DFT results

## orthorhombic SrCaZnAsP in No. 36
r²SCAN with spin–orbit coupling results
remark: The undoped crystal's own electrons and holes change the coefficient by 10 μV/K or more up to 10¹⁸ per cm³ at 900 K, and the second set's often at heavier doping and lower temperature too. Those values hang on the gap, and on giving electrons and holes the same relaxation time. r2SCAN usually makes a gap too narrow. HSE06 gives these bands a gap of 1.39 eV
relaxation-time-normalized electrical conductivity of the undoped crystal at 600 K: 0.00010 ×10¹⁸ per Ω m s
relaxation-time-normalized electrical conductivity of the undoped crystal at 900 K: 0.0067 ×10¹⁸ per Ω m s

## orthorhombic Ba2Cd3Bi4 in No. 64
r²SCAN+rVV10 results
modulus of elasticity in shear: 19.3 GPa
E-modulus: 50.1 GPa
Poisson's coefficient ν: 0.30
density: 8.49 g/cm³
bulk modulus B: 41.4 GPa

## film of copper indium diselenide (110) (I-42d) on indium phosphide (110) (F-43m)
r²SCAN+rVV10 with HSE06 band edges results
barrier height for holes going from CuInSe2 to InP: 0.23 eV

## monoclinic ZrWS5 in No. 7
r²SCAN+rVV10 results
formation enthalpy: -1.19 eV/atom

## hexagonal Rb2Se2 in No. 189
r²SCAN+rVV10 and r²SCAN results
remark: signs depend on the cell's orientation
piezoelectric charge coefficient d11: -2.3 pC/N

## tetragonal BaCu2O4 in No. 88
r²SCAN shifted to the HSE06 gap results
long-wavelength limit of the optical refractive index n_∞: 2.56
ε_inf: 6.55
index of refraction at 589 nm: 3.08
birefringence in the long-wavelength limit: 0.554
Δn(589 nm): 0.851
E_onset (direct absorption, α = 1/μm): 2.25 eV

## triclinic C4H6Cl10Si4 in No. 2, P = 2 GPa
PET-OMAD-S+D3(BJ) (machine-learned potential) results
mean atomic volume: 15.6 Å3/atom
measured: C4H6Cl10Si4 (P-1) at ambient pressure: volume = 18.94 Å³/atom (293 K, diffraction)

## orthorhombic Rb2Pd3US6 in No. 69
DFT (r2SCAN) results
DOS effective mass m_d* of the conduction band: 2.2 m₀
300 K effective density of conduction-band states N_C: 8e+19 per cm³
gap to the next-higher conduction band in the same spin channel: 0.12 eV
energy offset to the CBM of the other spin channel: 0.38 eV
valence-band hole effective mass: 3.1 m₀
hole density-of-states effective mass: 1.6 m₀

## K2Sc2SnS6 in C2/m
r²SCAN+rVV10 results
convex hull distance ΔE_hull: 7 meV/atom
cohesive energy per atom: 4.56 eV/atom
density: 2.94 g/cm³
formation energy per atom including spin-orbit coupling: -1.633 eV/atom

## monoclinic PdSnSe3 in No. 12, hole carriers
r²SCAN with spin–orbit coupling results
remark: The undoped crystal's own electrons and holes change the coefficient by 10 μV/K or more up to 10¹⁹ per cm³ at 900 K, and the second set's often at heavier doping and lower temperature too. Those values hang on the gap, and on giving electrons and holes the same relaxation time. r2SCAN usually makes a gap too narrow
absolute Seebeck coefficient S(T = 300 K) at doping level N = 1e+18 cm⁻³: 502 μV K⁻¹
absolute Seebeck coefficient S(T = 300 K) at doping level N = 1e+19 cm⁻³: 306 μV K⁻¹
absolute Seebeck coefficient S(T = 300 K) at doping level N = 1e+20 cm⁻³: 125 μV K⁻¹

## monoclinic TaNbMo10 in No. 12
DFT (r2SCAN) results
formation enthalpy: -0.08 eV/atom

## orthorhombic NaCu3F6 in No. 65
r²SCAN+U results
electric field gradient V_zz at Na: -0.79 ×10²¹ V/m²
Na-site field-gradient asymmetry parameter: 0.27
magnitude of C_Q(Na): 1.99 MHz
frequency of the uppermost Na NQR line: 1.01 MHz